Computed values

At the r2SCAN+rVV10 level, Sc3ZrSb4 (Cmmm) shows a mean atomic volume of 24.9 A^3/atom. At the PBEsol level, Pd2VAl (P4/mmm) shows a mean atomic volume of 13.8 A^3/atom. According to GFN1-xTB (tight binding), Al2GaP3 (P3m1) (+2% uniaxial deformation along [0001]) has a mean atomic volume of 22.0 A^3/atom. At the PBEsol level, Al2Co5Mo (R-3m) (remark: doubtful) shows a mean atomic volume of 11.7 A^3/atom. According to r2SCAN, AlRuTa2N2 (P4/nmm) has a mean atomic volume of 12.6 A^3/atom. According to r2SCAN, NbTa2Ti3Ge4 (Amm2) (+1% biaxial strain parallel to (001)) has a mean atomic volume of 16.4 A^3/atom. At the rev-vdW-DF2 level, CrAgP2S6 (P2/c) (remark: not the ground state) shows a mean atomic volume of 20.1 A^3/atom. Experiment gives it a volume of 20.25 Å³/atom (293 K, diffraction). According to r2SCAN, IrRhMo2 (Pmmm) has a mean atomic volume of 14.6 A^3/atom. According to r2SCAN+rVV10, InBiK2S4 (P2/c) has a mean atomic volume of 25.3 A^3/atom. At the r2SCAN level, V4ZnInC2 (P-6m2) shows a mean atomic volume of 12.5 A^3/atom. According to r2SCAN, Al2In4AsSb5 (P3m1) (-1% biaxial strain parallel to (0001)) has a mean atomic volume of 31.6 A^3/atom. At the r2SCAN+D4 level, Hf2TeO6 (P21/c) shows a mean atomic volume of 12.4 A^3/atom. At the PET-MAD-S 1.6 (machine-learned potential) level, Sn4AgAu2 (R-3m) (at p = 6 GPa) shows a mean atomic volume of 22.4 A^3/atom. According to r2SCAN+rVV10, La2CaSe3 (P-3m1) has a mean atomic volume of 27.4 A^3/atom. At the SevenNet-l3i5 (machine-learned potential) level, NbCoNiAl (F-43m) (-1% uniaxial strain along [111]) shows a mean atomic volume of 13.3 A^3/atom. According to r2SCAN, GaIn4P2As3 (Cm) has a mean atomic volume of 26.1 A^3/atom. According to SevenNet-0 (machine-learned potential), ScYRb2Se4 (P2/m) has a mean atomic volume of 29.8 A^3/atom. At the r2SCAN level, Al2Pd7IrCa2 (Pmmm) shows a mean atomic volume of 16.0 A^3/atom. According to HSE06, Bi2VO5 (Pbcn) has a mean atomic volume of 13.8 A^3/atom. According to PET-OMat-S (machine-learned potential), Al2InPAs2 (Cm) has a mean atomic volume of 24.3 A^3/atom. According to r2SCAN, TcRePb2O6 (Imma) has a mean atomic volume of 14.1 A^3/atom. According to vdW-DF3-opt2, IrIn2 (I4/mcm) has a mean atomic volume of 20.0 A^3/atom. At the OFR2 level, Mg4TaNbN6 (Cm) shows a mean atomic volume of 13.0 A^3/atom. At the r2SCAN level, Li4OCl2 (I4/mmm) shows a mean atomic volume of 13.2 A^3/atom. At the HSE06 level, NbTaScCaO3N3 (R3) shows a mean atomic volume of 12.1 A^3/atom. At the r2SCAN level, Mo3Ti2HfSi12 (C222) shows a mean atomic volume of 13.9 A^3/atom. According to r2SCAN, CeCaGeO5 (C2/c) has a mean atomic volume of 14.7 A^3/atom. At the r2SCAN+U level, Pu3YO8 (R-3m) shows a mean atomic volume of 12.9 A^3/atom. According to r2SCAN, Al4Ag3MgSr2 (P-4m2) has a mean atomic volume of 22.6 A^3/atom. According to r2SCAN+rVV10, IrSeI (C2/m) has a mean atomic volume of 25.3 A^3/atom. At the r2SCAN level, Ru2Mo2V3TiN4 (C2) shows a mean atomic volume of 11.2 A^3/atom. According to HSE06, Cu2AgAu (P4/mmm) has a mean atomic volume of 14.8 A^3/atom.